Simulation summary

- Y3Al2B3O12 (Ia-3d): HSE06 calculated energy gap 4.62 eV
- ScZr₂Ga₂ (301) surface (P4/mbm, #127): r2SCAN surface energy per unit area 1.83 J m-2
- ZrCoGe₂ (P4/nmm, #129): PBEsol ΔHf -0.63 eV per atom
- holmium monoantimonide (100) surface (Fm-3m, #225): r2SCAN work function 4.11 eV
- MgSiTeO₆ (P-31c, #163): r²SCAN shifted to the HSE06 gap refractive index for 589 nm light polarised normal to the c axis 1.86, refractive index along the c axis at 589 nm 1.75
- BaCdIn₃ (I-4m2, #119): LDA D(E) averaged from about 0.2 eV below to about 0.2 eV above EF 0.330 states/eV per atom
- RbInOSe (Pmc2₁, #26): r²SCAN+rVV10 effective electron mass in the a direction 0.22 m_e, me* along b 0.35 m_e, effective mass of electrons along the crystallographic c axis 0.40 m_e
- Zr₂TiNi₃PdAs₄ (Pm, #6), CB electrons: r²SCAN + spin-orbit coupling (remark: The undoped crystal's own electrons and holes change the coefficient by 10 μV/K or more up to 10²¹ per cm³ at 300 K, up to 10²¹ at 600 K and up to 10²¹ at 900 K, and the second set's often at heavier doping and lower temperature too. Those values hang on the overlap, and on giving electrons and holes the same relaxation time. r2SCAN can close a real gap. HSE06 gives these bands no gap) Seebeck coefficient S at T = 600 K and doping concentration 1e+18 cm⁻³ -10 uV/K, Seebeck coefficient S at T = 600 K and doping concentration 1e+19 cm⁻³ -10 uV/K, Seebeck coefficient S at T = 600 K and doping concentration 1e+20 cm⁻³ -17 uV/K, Seebeck coefficient S at T = 600 K and doping concentration 1e+21 cm⁻³ -62 uV/K
- Mg₂CuIn₂ (Ibam, #72): r2SCAN D(EF) 0.39 per eV per atom
- ε-dititanium nitride, -1.5% uniaxial deformation along [001]: r²SCAN+D3(BJ) mean atomic volume 12.0 A^3/atom [observed: unstrained Ti2N (P42/mnm): volume 12.37 Å³/atom (diffraction)]
- LiCaSn (P6₃/mmc, #194): PBEsol ΔHf -0.55 eV per atom
- Ir₂PdZn₈ (Immm, #71): r2SCAN lightness in the CIE L*a*b* color space 81, a* value -2, CIELAB b* 6, C* 6
- Cs₂AgAuTiS₄ (C222, #21): r2SCAN lowest zone-centre optic mode frequency (negative when imaginary) 25.36 cm-1, average high-frequency dielectric constant 4.944, orientationally averaged refractive index in the long-wavelength limit 2.224
- zinc selenite (Pnma, #62): r2SCAN static dielectric constant ε0 15.4
- Ba₂SrO₃ (Immm, #71), O self-interstitial: r²SCAN with HSE06 band edges (remark: further charges may be stable) E_ZPL (hole capture, initial charge -2) 1.88 eV, relaxation energy for hole capture in charge state -2 1.14 eV, classical barrier for nonradiative hole capture in charge state -2 0.12 eV, PL band maximum ħω_max for radiative capture of a VBM hole in charge state -2 0.75 eV
- MgGaAlTe4 (I-4): r²SCAN+rVV10 m* of holes parallel to the (001) plane 0.86 m_e, effective mass of holes in the c direction 0.83 m_e